Comparing methods with experiment: lattice thermal conductivity at 300 K

monoclinic Li2CO3
- experiment: 1.463 W/(m K) (thermal conductivity, solid)
- calculated, PET-OMAD-S (machine-learned potential): 5.75 W/(m K)
- calculated, Boltzmann equation in r2SCAN: 6.44 W/(m K)
- calculated, DFT (r2SCAN): 6.905 W/(m K)

NdAlO3 perovskite (R-3c)
- experiment: 7.5 W/(m K) (thermal conductivity, 295 K)
- calculated, DFT (r2SCAN): 7.8 W/(m K)
- calculated, Boltzmann equation in the hybrid HSE06: 6.63 W/(m K)
- calculated, Boltzmann equation in r2SCAN: 7.81 W/(m K)

chalcopyrite CuAlTe2
- experiment: 5.6 W/(m K) (thermal conductivity, 300 K, less the electrons' part)
- experiment: 0.032 W/(cm K), or 3.2 W/(m K) (thermal conductivity, chalcopyrite)
- experiment: 0.0325 W/(cm K), or 3.25 W/(m K) (thermal conductivity, chalcopyrite)
- calculated, DFT (PBEsol): 12.36 W/(m K)
- calculated, DFT (r2SCAN): 10.14 W/(m K)
- calculated, Boltzmann equation in PBEsol: 11.73 W/(m K)

hexagonal CrSi2
- experiment: 10.2 W/(m K) (thermal conductivity, 300 K, bulk sample)
- experiment: 11.7 W/(m K) (thermal conductivity, polycrystal, 94% dense, 300 K, less the electrons' part, laser flash)
- experiment: 6 W/(m K) (thermal conductivity, ceramic, 298 K, pressed and sintered)
- experiment: 10.6 W/(m K) (thermal conductivity, 293 K)
- calculated, DFT (PBEsol): 25.26 W/(m K)
- calculated, Boltzmann equation in PET-MAD, on a structure that the potential relaxed and DFT didn't, by the Boltzmann equation in a learned potential: 19.14 W/(m K)
- calculated, DFT (r2SCAN): 27.62 W/(m K)